CsCl-type CsBr (space group Pm-3m) by r2SCAN-L (remark: without LO-TO splitting) → highest-frequency Γ mode without LO–TO splitting 70 cm^-1 [expt.: highest zone-centre phonon 76.39 cm⁻¹ (measured phonon dispersion)]